First-principles data

Task: estimate the r²SCAN+rVV10 result for orthorhombic C₆H₄KN₃O₃S (#19) (remark: without LO-TO splitting).
Answer: top optical phonon 3182 cm⁻¹

Task: estimate the SevenNet-0 (machine-learned potential) result for tetragonal Mg-Pd-Zn compound MgPd₂Zn (#123) (remark: doubtful: it relaxed to a cell whose proportions differ from the given one's by over 8%; without LO-TO splitting).
Answer: top optical phonon 243 cm⁻¹

Q: What does r²SCAN give for monoclinic Hg-Ga-Al compound Hg₂GaAl (#12) (in the Zn₂GaAl lattice) (remark: without LO-TO splitting)?
A: The top optical phonon is 304 cm⁻¹.

Task: estimate the GGA-PBEsol result for tetragonal Gd₂Pt₅Si₂ (gadolinium platinum silicide) (#123) (remark: without LO-TO splitting).
Answer: top optical phonon 441 cm⁻¹

Q: What does r²SCANh give for wolframite-type ZnMoO₄ (remark: without LO-TO splitting)?
A: The top optical phonon is 905 cm⁻¹.
When ZnMoO4 (P2/c) is measured, the highest zone-centre phonon is 878 cm⁻¹ (powder, FT-Raman).

Task: estimate the GGA-PBEsol result for Nb2Ag (P4/nmm) (remark: without LO-TO splitting).
Answer: top optical phonon 228 cm⁻¹

Q: What does r²SCAN+rVV10 give for tetragonal AgI (remark: without LO-TO splitting)?
A: The top optical phonon is 124 cm⁻¹.
Measurements on AgI (P63mc) find a highest zone-centre phonon of 112 cm⁻¹ (nanostructure, Raman scattering).

Q: What does r²SCAN+D3(BJ) give for trigonal HgGaSTe (#164) (remark: without LO-TO splitting)?
A: The top optical phonon is 352 cm⁻¹.